Crystal, Symmetry, measured, Functional, Bulk modulus K [GPa]
Ti3Ni2Pt, P2/m, -, r²SCAN, 177
CoSi, P21/c, CoSi (P213): bulk modulus = 207 GPa, r²SCAN, 237
alpha-AlF3, R-3c, "bulk modulus = 53.06 GPa (powder, 295 K, diamond-anvil X-ray diffraction)", r²SCAN, 47
Sr3FeRhO6, R-3c, -, r2SCAN+U, 127